Calculated properties

CO2 (Pbcn), at 4.5 GPa / LDA (remark: doubtful: the pseudopotential, basis or grid may have caused an error) / m_e*: 2.11 m0
copper containing dissolved magnesium at 450 kelvin / r2SCAN / Gibbs free energy of grain boundary segregation: -0.477 eV / segregation energy at the most favourable site: -0.618 eV / volume change per solute atom: 5.38 Å3
ScAlTa2O8 (Cmmm), (100) surface, 9.7 Å film / SOGGA (remark: doubtful: the gap is so narrow that the bands may be crossed or inverted) / calculated bandgap energy: 0.11 eV
Sr2ScZn3Sn4 (P-4m2, No. 115) / r2SCAN / Re(ε) at 633 nm: 0.95 / imaginary permittivity ε″ at 633 nm: 21
Na2MgPuS4 (P2/m) / r2SCAN shifted to the HSE06 gap / long-wavelength index of refraction: 2.31 / clamped-ion dielectric permittivity ε(∞): 5.35 / refractive index at 589 nm: 2.56 / long-wavelength birefringence: 0.257 / Δn(589 nm): 0.354 / threshold energy for direct absorption of 1 per micrometer: 2.01 eV
C20H14F4I2N4O2 (P-1, No. 2) / r2SCAN+rVV10 / second-order elastic constant C44: 4.0 GPa / second-order elastic constant C55: 13.4 GPa / second-order elastic constant C66: 5.4 GPa / second-order elastic constant C14: -1.3 GPa / second-order elastic constant C15: -7.9 GPa / second-order elastic constant C16: 1.4 GPa
In4SnS4 (Pa-3, No. 205), pair of In_Sn and Sn_In antisite defects, charge: 0 / r2SCAN+rVV10 / formation energy of a close antisite pair: 0.64 eV
InN (P-6m2, No. 187) / vdW-DF2 (remark: without LO-TO splitting) / maximum zone-center phonon frequency (no LO-TO splitting): 232 cm-1; vs measured: InN (F-43m): highest zone-centre phonon = 457 cm⁻¹ (film, Raman scattering)
P63/mmc Ru (10-11)/P21/c TaON (100) stack / r2SCAN+rVV10 / closest atomic contact across the interface: 1.99 angstrom / interfacial dipole: -0.39 eV
Ba(AsF6)2 (P1, No. 1), fluorine-site vacancy, site 1a at 0.89 0.35 0.21 / r2SCAN+rVV10 with HSE06 band edges / zero-phonon energy for hole capture at a centre of charge 0: 4.22 eV / reorganization energy for hole capture by the q = 0 defect: 2.58 eV / PL peak position for radiative hole capture by the 0 charge state: 1.64 eV / PL FWHM (300 K, hole capture, initial charge 0): 0.95 eV
hexagonal MgB2 / HISS / calculated bandgap energy: 0.00 eV; vs measured: band gap = 0 eV (a metal, no gap)
Ti6IrGa (Pm-3), (211) surface / LDA / specific surface energy: 2.31 J/m2
Bi12SnO20 (I23, No. 197) / r2SCAN with HSE06 band edges / p-type doping limit above the VBM: 1.51 eV / n-type Fermi-level limit below the conduction band edge: 0.95 eV
InSbTe3 (R3m, No. 160) / r2SCAN+rVV10 / In RMS displacement per axis at 0 K: 0.047 angstrom / Sb RMS displacement per axis at 0 K: 0.043 angstrom / Te RMS displacement per axis at 0 K: 0.042 angstrom
CuNpF6 (P-1) / r2SCAN+U / energy above the convex hull: 56 meV atom⁻¹ / density: 5.80 g/cm³
Rb4Pu3SbTe8 (R-3m, No. 166), Mössbauer hyperfine parameters of 121Sb / r2SCAN+rVV10 / Sb isomer shift relative to InSb: -7.10 mm/s / e²qQ for Sb: 1.81 mm/s / main component V_zz of the EFG tensor at Sb: -4.14 ×10²¹ V/m² / quadrupole asymmetry parameter for antimony: 0.00
SrZn2GaAl (I4mm, No. 107) / r2SCAN / resistivity–mean free path product along the worst axis: 13.6 ×10⁻¹⁶ Ω m²
CrV(P2O7)2 (P1, No. 1) / r2SCAN+U / compression modulus: 72 GPa
WMo2O6 (P42/mnm, No. 136) / Boltzmann equation in r2SCAN (remark: without scattering by electrons or spins) / κ_L,max/κ_L,min at room temperature (r2SCAN, BTE): 1.58 / smallest principal value of the lattice thermal conductivity tensor at room temperature from the Boltzmann transport equation with r²SCAN: 4.19 W/mK / average lattice thermal conductivity at room temperature (r2SCAN): 5.81 W/mK
SiP (R-3m) / HSE06+SOC / a-axis electrical conductivity per relaxation time σ/τ of the undoped material at 600 K: 0.00020 ×10¹⁸ per Ω m s / a-axis electrical conductivity per relaxation time σ/τ of the undoped material at 900 K: 0.014 ×10¹⁸ per Ω m s / intrinsic σ/τ along c at 600 K: 0.00044 ×10¹⁸ per Ω m s / intrinsic σ/τ along c at 900 K: 0.026 ×10¹⁸ per Ω m s
Ca4Be3(SeO4)F12 (P1, No. 1) / r2SCAN+U, scaled to measurement / Mn²⁺ emission energy (r2SCAN+U): 2.31 eV
Sr2PbO4 (Pbam), holes / HSE06+SOC / absolute Seebeck coefficient S(T = 300 K) at doping level N = 1e+18 cm⁻³: 673 uV/K / absolute Seebeck coefficient S(T = 300 K) at doping level N = 1e+19 cm⁻³: 475 uV/K / absolute Seebeck coefficient S(T = 300 K) at doping level N = 1e+20 cm⁻³: 282 uV/K / absolute Seebeck coefficient S(T = 300 K) at doping level N = 1e+21 cm⁻³: 111 uV/K
LaCoGeN (P4/nmm, No. 129) / r2SCAN / shear modulus of elasticity: 73 GPa / elastic modulus: 187 GPa
tetradymite-type Bi2TeSe2, at 300 K / r2SCAN+rVV10 / median mean free path of heat carriers: 23 nm / median v_g of heat-carrying phonons: 1.4 km/s / median heat-carrier lifetime: 15 ps
V5Mo2 (C2/m, No. 12), (001) surface, terminated by half a layer of V over V, Mo, V, V and Mo / r2SCAN / out-of-plane displacement of outer vanadium atoms (positive away from the slab centre): -0.37 angstrom
ScIn(PO4)2 (I-4m2, No. 119) / r2SCAN / powder d_eff: 1.19 pm/V / maximum SHG coefficient d for parallel pump and harmonic polarizations: 1.63 pm/V / Miller's delta: 0.086 pm/V
Ca3Al2Ge2 (Immm), electrons / r2SCAN+SOC (remark: The undoped crystal's own electrons and holes change the coefficient by 10 μV/K or more up to 10²¹ per cm³ at 300 K, up to 10²¹ at 600 K and up to 10²¹ at 900 K, and the second set's often at heavier doping and lower temperature too. Those values, of which some even have their sign reversed, hang on the overlap, and on giving electrons and holes the same relaxation time. r2SCAN can close a real gap. HSE06 gives these bands no gap) / absolute Seebeck coefficient S(T = 300 K) at doping level N = 1e+18 cm⁻³: 0 uV/K / absolute Seebeck coefficient S(T = 300 K) at doping level N = 1e+19 cm⁻³: 0 uV/K / absolute Seebeck coefficient S(T = 300 K) at doping level N = 1e+20 cm⁻³: 0 uV/K
NH4CaCl3 (Pmc21) / r2SCAN / main component V_zz of the EFG tensor at Ca: 0.61 ×10²¹ V/m² / quadrupole asymmetry parameter for calcium: 0.13 / unsigned quadrupole coupling constant (QCC) of Ca: 0.604 MHz / highest nuclear quadrupole resonance frequency of calcium: 0.129 MHz / main component V_zz of the EFG tensor at N: -0.22 ×10²¹ V/m² / quadrupole asymmetry parameter for nitrogen: 0.98
rock-salt SnTe (Fm-3m, No. 225), +1% biaxial strain in the (111) plane / r2SCAN / volume per atom: 32.7 A^3/atom; vs measured: unstrained SnTe (Fm-3m): volume = 31.45 Å³/atom (diffraction)
Sr3Al3Ge2 (Cmcm, No. 63) / r2SCAN / DOS at E_F: 0.33 per eV per atom
GaCrTiO6 (P42nm) / r2SCAN+U / relative change in magnetic moment per unit volumetric strain, (dM/M)/(dV/V): 2.35 / bulk modulus B: 232 GPa
O3-NaCoO2, +1% uniaxial strain along [1-100] / PBEsol / unit cell dimension a: 2.910 angstrom / c-axis length: 15.34 angstrom / density: 5.074 g/cm³ / mean nearest-neighbour distance: 2.023 angstrom / shortest Co–neighbor distance in the first coordination shell: 1.926 angstrom / longest Co bond length in the first coordination shell: 1.935 angstrom; vs measured: unstrained NaCoO2 (rhombohedral layered, R-3m): a = 2.888, c = 15.599 Å (300 K, hexagonal setting, powder XRD)